DFT results

wurtzite CdS [P63mc], at 6 GPa
functional: DFT-PBEsol
remark: without LO-TO splitting
top zone-centre optical mode: 334 cm^-1
experiment: CdS (F-43m): highest zone-centre phonon = 246 cm⁻¹ (film, 4.1 nm, 100 K, in situ resonant Raman)

LiInSi [F-43m]
functional: DFT (r2SCAN)
atomic volume: 20.1 Å³ per atom

Ag2Te [P212121], no spin
functional: r2SCAN+rVV10
density ρ: 8.36 g/cm3
cohesive energy (E_coh): 3.02 eV/atom
experiment: Ag2Te (P21/c): cohesive energy = 2.82 eV per atom (heats of formation); Ag2Te (orthorhombic): density = 8.4 g/cm³ (298 K)

NaGeNbO5 [P21/c]
functional: r2SCAN+rVV10
density ρ: 4.40 g/cm3
E_hull (compound itself excluded from the hull): 12 meV per atom
cohesive energy (E_coh): 5.72 eV/atom

Mg2GeAs2 [Cm]
functional: hybrid DFT (HSE06)
calculated band gap: 0.82 eV

LiOCN [R3m]
functional: DFT (r2SCAN)
formation enthalpy: -1.07 eV/atom

ThRu2P2 [Pnma]
functional: hybrid DFT (HSE06)
calculated band gap: 0.55 eV

ordered LiZnAs0.5P0.5 [P-4m2], 1 + 1 superlattice
functional: PET-MAD-S 1.6+D3(BJ) (machine-learned potential)
remark: doubtful
mean phonon thermal conductivity κph at a temperature of 300 K: 8.998 W/(m K)
lattice thermal conductivity perpendicular to the c axis at room temperature: 9.270 W/(m K)
lattice thermal conductivity parallel to c (300 K): 8.456 W/(m K)
mean phonon thermal conductivity κph at room temperature, excluding phonon-isotope scattering: 9.170 W/(m K)